Fe5V3O12 (space group P21)
functional: r2SCAN+U
volume: 10.7 Å³/atom

BaHgOTe (space group P63mc)
functional: HSEsol
volume: 27.4 Å³/atom

KMgNiF7 (space group Imma)
functional: r2SCAN meta-GGA
volume: 13.5 Å³/atom

cubic Laves phase Al2La (space group Fd-3m)
functional: DFT (PBEsol)
volume: 21.8 Å³/atom

NaPt2AlO6 (space group Cmcm)
functional: r2SCAN+rVV10
volume: 12.8 Å³/atom

Y3Au2 (space group P4/mbm)
functional: DFT-LDA
volume: 23.6 Å³/atom
measured: volume 25.38 Å³/atom (293 K, diffraction)

BeO (space group F-43m)
functional: PBE+D3(BJ)
volume: 6.8 Å³/atom
measured: BeO (P63mc): volume 6.90 Å³/atom (diffraction)

GaInN2 (space group P3m1)
functional: DFT (PBEsol)
volume: 13.4 Å³/atom